Q: What does PBEsol give for a (100) film of ScNiSn (about 10 Å thick, with Si for the outermost Sn)?
A: The calculated band gap is 0.00 eV.

Task: estimate the r2SCAN+rVV10 result for Fe2B (I4/mcm) (+2.4% biaxial strain parallel to (001)).
Answer: calculated band gap 0.00 eV
Measurements on unstrained Fe2B (I4/mcm) find a band gap of 0 eV (a metal, no gap).

Task: estimate the HSE06 result for ordered Mg0.4Zn0.6S (Imm2) (+1% strain applied along the [010] axis).
Answer: calculated band gap 3.65 eV

Q: What does r2SCAN give for LaIn(PO4)2 (P-3)?
A: The calculated band gap is 4.83 eV.

Task: estimate the PBE0 result for ilmenite-type NaNbO3 (R-3) (+2% biaxial strain in the (0001) plane).
Answer: calculated band gap 6.27 eV
Measurements on NaNbO3 (Pbcm) find an optical gap of 3.5 eV (at an unstated temperature, by electron energy-loss spectroscopy, on a polycrystal).

Q: What does HSE06 give for CrRbO3Cl (P2_1/c)?
A: The calculated band gap is 4.39 eV.

Task: estimate the HSE06 result for MgCuInTe3 (Cm).
Answer: calculated band gap 1.39 eV

Q: What does G0W0 from r2SCAN give for LiBa4Ga5Se12 (P-421c) (on the r2SCAN+rVV10 structure)?
A: The calculated band gap is 3.46 eV.